Computed values

According to GW (G0W0@r2SCAN), lanthanum oxide iodide (LaOI) (P4/nmm, tetragonal) has a quasiparticle residue at the top of the valence band of 0.80.

At the HSE06 with spin–orbit coupling level, TiGeTe$_{6}$ (C2/m, monoclinic) shows an intrinsic carrier concentration at 300 K of 1.6e+15 cm⁻³, an intrinsic carrier concentration at 600 K of 6.6e+17 cm⁻³ and an intrinsic carrier concentration at 900 K of 7.3e+18 cm⁻³.

At the r2SCAN level, Ca$_{8}$Cu$_{2}$Al (C2/m, monoclinic) shows an unscreened Drude plasma frequency ħω_p of 2.38 eV, a minimum unscreened plasma energy over polarizations of 2.17 eV, a lowest volume plasmon energy E$_{p}$ of 9.56 eV, a Q$_{LSP}$ (−ε′/ε″) at 633 nm of 0.88, a total solar absorptance of an opaque surface of 33 % and a VLT (10 nm film) of 45 %.

At the r2SCAN+U level, Nd$_{3}$FeO$_{6}$ (Cmc2$_{1}$, orthorhombic) shows a % change in a per 1% change in cell volume of 0.37, a percentage b-axis strain at 1% volumetric strain of 0.38 and an axial strain ε$_{c}$ (%) at a volume strain of 1% of 0.25.

At the r2SCAN level, ZrNiRuAl (F-43m, cubic) shows a CIELAB lightness L* of 72, an a* (CIELAB colour) of 1, a b* of -4 and a C* (CIELAB color) of 4.

Experiment gives Ba2CaMoO6 (Fm-3m) a volume of 14.71 Å³/atom (diffraction). According to SevenNet-0+D3(BJ) (machine-learned potential), Ba$_{2}$CaMoO$_{6}$ (C2/m, monoclinic) has a mean atomic volume of 15 Å³/atom.

Experimentally, SrAl2SiO3N2 (P212121) has a density of 3.701 g/cm³ (orthorhombic, calculated from lattice parameters). According to r2SCAN, SrAl$_{2}$SiO$_{3}$N$_{2}$ (P2$_{1}$2$_{1}$2$_{1}$, orthorhombic) has a shear modulus G of 69.3 GPa, a modulus of elasticity in tension of 176 GPa, a Poisson's ratio σ of 0.27, a volumetric mass density of 3.63 g/cm3, a B of 124 GPa and a universal anisotropy index A^U of 0.13.

At the HSE06 level, Sr$_{3}$Cr$_{2}$O$_{8}$ (R-3m, rhombohedral) (ε_[0001] = +1.5%, uniaxial) shows a calculated energy band gap of 0.0 eV.

According to r2SCAN, YNi3Ga2 (P-62m) has an unscreened Drude plasma frequency ħω_p of 3.19 eV, a minimum unscreened plasma energy over polarizations of 3.00 eV, a lowest volume plasmon energy E$_{p}$ of 14.47 eV, a Q$_{LSP}$ (−ε′/ε″) at 633 nm of 0.14, a total solar absorptance of an opaque surface of 39 % and a VLT (10 nm film) of 28 %.

According to mBEEF, Mg$_{2}$Hg$_{3}$Zn$_{2}$Te$_{7}$ (R3m, rhombohedral) has a calculated minimum direct band gap of 0.359 eV.

According to r2SCAN, Ba2Ca6Ir (Fm-3m) has a magnetic moment of 0.1 μ_B/atom.

According to r2SCAN+rVV10, C$_{12}$H$_{15}$N$_{3}$O (P-1, triclinic) has a slope of E$_{g}$ versus pressure of -88.0 meV/GPa, a calculated volume deformation potential of the band gap a$_{V}$ of 1.05 eV, a calculated direct band gap deformation potential ∂E$_{g}$,dir/∂ln V of 1.11 eV and a B of 11.9 GPa.

At the PBEsol level, Mg$_{2}$PdAu$_{8}$ (C2/m, monoclinic) (remark: without LO-TO splitting) shows a highest optical phonon frequency at Γ of 246 cm⁻¹.

At the r2SCAN level, LaCu$_{2}$Zn$_{2}$ (I4/mmm, tetragonal) (remark: elastically unstable) shows a volumetric mass density of 7.28 g/cm3.

At the r2SCAN level, the (20-1) surface plane of dimagnesium tricarbide (Mg$_{2}$C$_{3}$) (C2/m, monoclinic) (terminated by C over Mg, C and Mg, from the bulk band edges) shows a surface ionization potential of 4.1 eV.

At the r2SCAN level, PuPdPb (P6$_{3}$/mmc, hexagonal) shows a magnitude of m$_{s}$(Pu) with SOC of 4.98 Bohr magnetons.